Simulation summary

- trigonal copper fluorosilicate in P-31c: SevenNet-0 (machine-learned potential) (remark: without LO-TO splitting) highest zone-center phonon 624 cm⁻¹
- rhombohedral CdHg₂Be₂Te₅ in R3m: r2SCAN (remark: without LO-TO splitting) highest zone-center phonon 477 cm⁻¹
- dittmarite-type KMnPO₄·H₂O: r2SCAN+U (remark: has imaginary modes; without LO-TO splitting) highest zone-center phonon 3567 cm⁻¹
- trigonal KCu₃SSe in P3m1: PBEsol (remark: without LO-TO splitting) highest zone-center phonon 414 cm⁻¹
- 33R-silicon carbide: r2SCAN (remark: without LO-TO splitting) highest zone-center phonon 967 cm⁻¹; vs lab value: SiC (3C (zinc blende), F-43m): highest zone-centre phonon 797.5 cm⁻¹ (292 K, FTIR reflectance)
- D024 TiPd₃ in P6₃/mmc: r2SCAN (remark: without LO-TO splitting) highest zone-center phonon 238 cm⁻¹
- trigonal ordered Mg₀.₅Cd₀.₅S in P3m1, -2% strain applied along the [1-100] axis: PBEsol (remark: without LO-TO splitting) highest zone-center phonon 332 cm⁻¹
- Ni2In2SnSb in P-4m2: MACE-MPA-0 (machine-learned potential) (remark: without LO-TO splitting) highest zone-center phonon 171 cm⁻¹